Experiment gives LaSF (P4/nmm) an optical gap of 2.8 eV (at an unstated temperature). At the GGA-PBEsol level, lanthanum sulfofluoride in P4/nmm shows a calculated energy band gap of 1.3 eV.